DFT results

Compound & Space group & System & measured & Method & Remark & Result \\
\hline
Cu2Mn(AsO4)2 & P-1 & - & - & r2SCAN+U & - & ΔE to next VB (same spin) 0.39 eV \\
CaWO4 & I41/a & at 600 K & - & r2SCAN & - & median mean free path of heat-carrying phonons 4.2 nm; median speed of heat-carrying phonons 2.3 km/s; median heat-carrier lifetime 1.9 ps \\
AgInGeTe4 & I-4 & at 600 K & - & r2SCAN+rVV10 & - & phonon frequency below which 50% of the heat is carried 26 cm^-1; phonon frequency below which 90% of the heat is carried 47 cm^-1 \\
tetragonal La5Au2Ga & I4/mcm & - & - & r2SCAN & - & number of electrons in occupied 4s states per Ga atom 1.2; mean energy of the filled gallium 4s states measured from the Fermi level -5.73 eV; number of electrons in occupied 4p states per Ga atom 2.2; mean energy of the filled gallium 4p states measured from the Fermi level -1.18 eV \\
cubic Zr4CP3 & Pm-3m & - & - & MS0 & - & calculated energy band gap 0.00 eV \\
orthorhombic V2Al & Cmcm & - & - & PET-MAD-S 1.6 (machine-learned potential) & - & volume 13.8 Å³/atom \\
orthorhombic Ba2SnS3F2 & Pnma & for T = 300 K & - & r2SCAN & - & 50% thermal conductivity accumulation frequency at 100 nm grain size 47 cm^-1; 90% thermal conductivity accumulation frequency at 100 nm grain size 120 cm^-1 \\
hexagonal trititanium aluminide (Ti3Al) & P63/mmc & - & - & r2SCAN & - & √⟨u_c²⟩ of Ti at 298 K 0.069 angstrom; root-mean-square displacement of titanium perpendicular to the c axis at 298 K 0.071 angstrom; √⟨u_c²⟩ of Al at 298 K 0.072 angstrom; root-mean-square displacement of aluminum perpendicular to the c axis at 298 K 0.072 angstrom \\
β-nickel monosulfide & - & - & cohesive energy = 4.12 eV per atom (millerite) & r2SCAN & - & atomization energy per atom 4.26 eV per atom \\
rhombohedral tricalcium diborate (Ca3(BO3)2) & R-3c & - & - & r2SCAN & - & Debye sound velocity 3.81 km/s; maximum sound velocity over all directions 8.56 km/s; minimum sound velocity over all directions 2.67 km/s; longitudinal acoustic impedance of the polycrystalline aggregate 21.5 MRayl; Cahill–Watson–Pohl κL,min at room temperature 1.23 W/(m K) \\
body-centered cubic elemental silver & - & under uniaxial strain of +2.4% in the [001] direction & - & HSE12s & - & density of states within about 0.2 eV of the Fermi energy 0.243 states/eV per atom; average electron speed at the Fermi level 16.03 10⁵ m/s \\
trigonal TlSb3F18 & P-3 & - & - & r2SCAN+rVV10 & - & pressure derivative of the band gap 87.2 meV/GPa; calculated derivative of the band gap with respect to ln V -1.86 eV; calculated volume deformation potential of the minimum direct band gap -1.92 eV; B 21.3 GPa \\
tetragonal Ba2HfSe2S2 & I4/mmm & - & - & r2SCAN and r2SCAN+rVV10 & - & wavenumber of the highest-lying longitudinal polar phonon 413 cm^-1 \\
orthorhombic magnesium selenite (MgSeO3) & Pnma & - & - & r2SCAN & - & r.m.s. amplitude of vibration of oxygen parallel to the a axis at 298 K 0.085 angstrom; b-axis RMS displacement of O at 298 K 0.079 angstrom; √⟨u_c²⟩ of O at 298 K 0.078 angstrom \\
tetragonal Sc5Si2Te & I4/mcm & - & - & r2SCAN & - & Vzz(Si) 2.72 ×10²¹ V/m²; asymmetry parameter of the electric field gradient at Si 0.33; Vzz(Te) 6.54 ×10²¹ V/m²; asymmetry parameter of the electric field gradient at Te 0.00 \\
LiSrP & Pnma & - & - & r2SCAN & - & formation energy from the elements -1.15 eV per atom \\
WB(001)/CaMg2As2(0001) Schottky contact & - & - & - & r2SCAN+rVV10 with HSE06 band edges & this method failed a lab check: a barrier's change between two metals on one substrate & ΦBn 0.53 eV; ΦBp 1.31 eV \\
trigonal RbAu3Se2 & P-3m1 & - & - & r2SCAN+rVV10 & - & average phonon frequency of the Rb atoms 59 cm^-1; average phonon frequency of the Au atoms 70 cm^-1; average phonon frequency of the Se atoms 159 cm^-1 \\
monoclinic Sr2Pd2Pb & C2/c & - & - & r2SCAN & - & Vzz(Sr) 4.87 ×10²¹ V/m²; asymmetry parameter of the electric field gradient at Sr 0.91; Sr NQCC (absolute value) 35.9 MHz; highest nuclear quadrupole resonance frequency of strontium 5.56 MHz; Vzz(Pd) 10.6 ×10²¹ V/m²; asymmetry parameter of the electric field gradient at Pd 0.38 \\
monoclinic Ta2WSeS5 & Cm & - & - & r2SCAN+rVV10 & - & calculated energy band gap 0.00 eV \\
monoclinic Zn3SnSi2O8 & C2/m & - & - & SevenNet-l3i5 (machine-learned potential) & - & volume 13.4 Å³/atom \\
film of HgI2(001) on CsPbF3(100) & - & - & - & r2SCAN+rVV10 with HSE06 band edges & - & VBO (HgI2 − CsPbF3) -2.15 eV; CBO (HgI2 − CsPbF3) -3.14 eV \\
LiBaPuTe3 & Cmcm & - & - & r2SCAN+rVV10 & - & magnetic moment 0.00 μ_B/atom \\
tetragonal dysprosium orthovanadate (DyVO4) & I41/amd & - & bulk modulus = 118 GPa (powder, high-pressure X-ray diffraction in boron nitride) & r2SCAN+rVV10 & - & incompressibility 151 GPa \\
Cu3VS4(100) on Cu2ZnSnS4(001) & - & - & - & r2SCAN+rVV10 & - & shortest nearest-neighbor distance across the interface 2.26 angstrom \\
trigonal BiMgIrO6 & P-31c & - & - & r2SCAN & - & Vzz(Bi) 20.5 ×10²¹ V/m²; asymmetry parameter of the electric field gradient at Bi 0.00; Bi NQCC (absolute value) 209 MHz; highest nuclear quadrupole resonance frequency of bismuth 34.8 MHz; Vzz(Mg) 0.43 ×10²¹ V/m²; asymmetry parameter of the electric field gradient at Mg 0.00 \\
film of FeAs2(010) on TeO3(01-12) & - & - & - & r2SCAN+rVV10 with HSE06 band edges & - & VBO (FeAs2 − TeO3) 2.01 eV; CBO (FeAs2 − TeO3) 0.18 eV \\
TbZn(100) on SmSF(001) & - & - & - & r2SCAN+rVV10 & - & shortest nearest-neighbor distance across the interface 2.62 angstrom; interfacial dipole energy -1.54 eV \\
In13P11S3 & P3 & (10-10) surface & - & r2SCAN+rVV10 & may be polar & E_surf 0.88 J m-2 \\
InCrF5 & Immm & - & - & r2SCAN+U & has imaginary modes & min. phonon freq. (imag. as negative) -181 cm^-1; highest phonon frequency ω_max 704 cm^-1; highest Γ-point LO phonon wavenumber 704 cm^-1 \\
Ag6Zn4Al & Cmcm & - & - & r2SCAN & - & average Bader volume per Ag atom 18.7 Å3; average Bader volume per Zn atom 13.4 Å3; average Bader volume per Al atom 11.2 Å3 \\
In3AlSbAs3 & Amm2 & - & - & LAK & doubtful: it includes the strain energy of another functional's geometry & In3AlSb4–In3AlAs4 mixing energy (Amm2 endmembers as reference) 7.283 meV atom⁻¹ \\